HSE06 hybrid DFT run on MgNiO₃ in Pnma, (100) slab, 5.1 Å film finished: calculated smallest direct gap = 1.573 eV
r2SCAN meta-GGA run on AlSb in F-43m, -3.6% biaxial strain in the (001) plane, other dimensions held finished: calculated smallest direct gap = 2.558 eV [expt.: unstrained AlSb (zincblende, F-43m): smallest direct gap = 2.39 eV (at zone centre, extrapolated to 0 K)]
DD-RSH-CAM run on ZrO2 in Pca21, +4.5% shear strain between [010] and [100] finished: calculated smallest direct gap = 6.649 eV [expt.: unstrained ZrO2 (monoclinic, P21/c): smallest direct gap = 5.3 eV (electron energy loss spectroscopy)]
rVV10 run on Hf2SnS5Se in Cm, sheet, 2 layers finished: calculated smallest direct gap = 0.973 eV